Calculated properties

Measurements on Ba2YCu3O7 (Pmmm) find a bulk modulus of 114.8 GPa (single crystal, high-pressure X-ray diffraction). With r²SCAN, Reuss's bound at 300 K, we obtain for orthorhombic Ba₂YCu₃O₇ a Reuss bulk modulus at 300 K by r2SCAN of 107.1 GPa.